Computed values

r2SCAN with HSE06 band edges predicts that B_Si in Al4 O8 Si1 in C2/m has a luminescence band width at 300 K for capture of an electron by the defect with charge 0 of 0.85 eV.
DFT-r2SCAN predicts that ScHf4TaGe4 in P4/m has a quadrupole asymmetry parameter for tantalum of 0.00, an absolute value of the nuclear quadrupole coupling constant of tantalum of 217 MHz, a highest Ta NQR frequency of 46.4 MHz, a principal component of the electric field gradient at the germanium site of 6.91 ×10²¹ V/m², a quadrupole asymmetry parameter for germanium of 0.11 and an absolute value of the nuclear quadrupole coupling constant of germanium of 32.8 MHz.
DFT-r2SCAN gives Mg1 Pt2 Rh1 in P4/mmm a real part ε1 of the complex permittivity for 633 nm light of -21 and an imaginary dielectric function ε2(633 nm) of 20.
DFT-r2SCAN gives Si1 Ta2 Ti1 in Cmcm a principal component of the electric field gradient at the titanium site of -2.25 ×10²¹ V/m², a quadrupole asymmetry parameter for titanium of 0.53, an absolute value of the nuclear quadrupole coupling constant of titanium of 13.5 MHz, a highest Ti NQR frequency of 2.80 MHz, a principal component of the electric field gradient at the tantalum site of 9.89 ×10²¹ V/m² and a quadrupole asymmetry parameter for tantalum of 0.98.
DFT-r2SCAN gives Ir2 Si2 Y1 in I4/mmm a density of states at the Fermi level of 0.35 per eV per atom.
r2SCAN+rVV10 gives a substitutionally disordered alloy of Hg0.491Mg0.509S in F-43m a mixing enthalpy of 6.2 meV atom⁻¹, an interaction parameter of mixing Ω_mix of 0.049 eV per shared site, a crystal density of 4.96 g/cm^3 and an excess volume relative to Vegard's law of -0.3 %.
r2SCAN+rVV10 gives LiPa2Br11 in Ibam an E_form of -1.52 eV/atom.
r2SCAN+rVV10 predicts that Au1 Cl3 Cs8 in C2/m has a calculated band gap including spin-orbit coupling of 0.00 eV.
r2SCAN+U predicts that Cu1 F8 Sr1 Zn2 in Cmmm has a net magnetic moment μ of 0.08 Bohr magnetons per atom.
DFT-r2SCAN gives Ge7 Si3 in R3m (-2% biaxial strain in the (0001) plane) a lowest optical phonon frequency at Γ (imaginary shown as negative) of 51.90 cm^-1.
DFT-HSE06 gives silver nitrate in R3m a calculated band gap of 3.76 eV.
r2SCAN+rVV10 predicts that Au1 Br6 Tl1 in P-1 has a Tl 6s orbital occupancy per atom of 1.2, a mean energy of the filled thallium 6s states measured from the valence band edge of -5.71 eV, a Tl 6p orbital occupancy per atom of 1.4, an Au 5d orbital occupancy per atom of 9.2, a mean energy of the filled gold 5d states measured from the valence band edge of -3.73 eV and a Br 4p orbital occupancy per atom of 5.2.
PET-OMAD-S (machine-learned potential) predicts that strontium selenide in P6_3/mmc has a VRH shear modulus G of 26.84 GPa, a polycrystalline Young's modulus (Hill) of 66.79 GPa, a single-crystal elastic constant C11 of 73.14 GPa, a single-crystal elastic constant C12 of 29.56 GPa, a single-crystal elastic constant C13 of 22.27 GPa and a single-crystal elastic constant C33 of 99.03 GPa.
DFT-r2SCAN predicts that Ir1 O12 Sc6 in R-3 (at 600 K) has a lattice thermal conductivity κL of an individual 100 nm crystallite along the a axis of 2.9 W/(m K), a phonon thermal conductivity in the b direction inside one 100 nm grain of 2.9 W/(m K) and a lattice thermal conductivity along the c axis within a single 100 nm grain of 3.1 W/(m K).
r2SCAN+rVV10 gives Br1 F1 I1 Pu1 in R3m a magnetisation μ0M of 0.53 T.
DFT-PBEsol gives RuCoNi2 in R-3m an atomic volume of 11.3 Å³ per atom.
DFT-r2SCAN gives Ba1 Cu1 S2 in P4/nmm (remark: metallic, and in good metals electrons carry most of the heat) a B/G ratio of 2.56, a vl of 4.31 km s⁻¹, a S-wave velocity VS of 2.19 km s⁻¹, a mean acoustic wave velocity of 2.45 km s⁻¹, a ΘD of 258 K and a minimum lattice thermal conductivity κ_min of 0.60 W/(m K).
r2SCAN+rVV10 predicts that Ga1 Sb3 Sn1 Zn1 in Imm2 has a mean vibrational wavenumber of the Zn sublattice of 145 cm^-1, a mean vibrational wavenumber of the Ga sublattice of 155 cm^-1, a mean vibrational wavenumber of the Sn sublattice of 126 cm^-1 and a mean vibrational wavenumber of the Sb sublattice of 123 cm^-1.
r2SCAN+rVV10 gives Ce1 Cl2 Se2 in C2/m a mean energy of the filled chlorine 3p states measured from the valence band edge of -3.28 eV.
DFT-r2SCAN gives F3 S1 Sr3 in R-3 a maximum phonon frequency of 343 cm^-1, a highest longitudinal-optic mode frequency at the Brillouin zone centre of 339 cm^-1, a first moment of the normalized phonon density of states of 180 cm^-1, a Debye temperature ΘD based on the mean phonon frequency ⟨ω⟩ of 346 K, a maximum phonon gap width Δω_max of 0 cm^-1 and a zero-point vibrational energy of 33.6 meV atom⁻¹.
DFT-r2SCAN gives B2 Ir3 U1 in P6/mmm a ρ × λ (worst axis) of 48.6 ×10⁻¹⁶ Ω m².
r2SCAN+rVV10 predicts that Mo1 Se2 Te2 W1 in P3m1 (at 300 K) has a cubic anharmonic force as a percentage of the harmonic force at classical thermal displacements of 13, a percentage contribution of four-phonon processes to the scattering of heat-carrying phonons of 2 and an off-diagonal contribution to lattice thermal conductivity in percent of 0.00.
DFT-r2SCAN predicts that TaFeSn4 in P4/nbm has a calculated band gap of 0.00 eV.
DFT-r2SCAN predicts that Ag2 Ba1 O2 in I4_1/amd has an E_above_hull of 17 meV atom⁻¹, a cohesive energy per atom of 3.97 eV/atom and a crystal density of 6.90 g/cm^3.
r2SCAN+D3(BJ) gives rhombohedral bismuth telluride (at 3 GPa) an atomic volume of 32.4 Å³ per atom. Experiment gives Bi2Te3 (R-3m) at ambient pressure a volume of 33.87 Å³/atom (diffraction).
DFT-r2SCAN gives aluminum monosulfide in Pnnm an E_above_hull of 63 meV atom⁻¹, a cohesive energy per atom of 4.25 eV/atom and a crystal density of 2.11 g/cm^3.
r2SCAN0 predicts that Ba2 Bi1 In1 Se5 in Cmc2_1 has a calculated band gap of 2.70 eV. Experiment gives Ba2 Bi1 In1 Se5 (Cmc21) a band gap of 1.4 eV.
r2SCAN+SOC predicts that p-type transport in Li1 Se2 Y1 in R-3m has a thermoelectric power at 900 K and a carrier density of 1e+18 cm⁻³ of 675 μV/K, a thermoelectric power at 900 K and a carrier density of 1e+19 cm⁻³ of 477 μV/K, a thermoelectric power at 900 K and a carrier density of 1e+20 cm⁻³ of 284 μV/K and a thermoelectric power at 900 K and a carrier density of 1e+21 cm⁻³ of 119 μV/K.
HSE06+SOC predicts that calcium triphosphide in P-1 has a Seebeck coefficient at zero doping and 300 K with 1/τ(E) ∝ DOS(E) of -496 μV/K, a Seebeck coefficient at zero doping and 600 K with 1/τ(E) ∝ DOS(E) of -286 μV/K and a Seebeck coefficient at zero doping and 900 K with 1/τ(E) ∝ DOS(E) of -213 μV/K.
r2SCAN shifted to the HSE06 gap predicts that B2 La3 Li1 O8 in P-3m1 has a n⊥c (λ = 589 nm) of 2.01 and a refractive index for 589 nm light polarised parallel to the c-axis of 2.08.
DFT-r2SCAN predicts that Ag1 Cu1 Ga1 Mg1 in F-43m has an unscreened free-carrier plasma energy ħω_p of 7.85 eV, a lowest bulk plasmon energy of 12.54 eV, a solar absorptance at zero transmittance of 30 %, a light transmittance τv of a 10 nm layer of 15 % and an average interband dielectric loss factor ε″ over the 800–2500 nm band of 7.3.
DFT-HSE06 gives a (100)-oriented surface of Ga2 Y1 Zn2 in P4/nmm (4.1 Å film) (remark: doubtful) a work function Φ of 3.97 eV.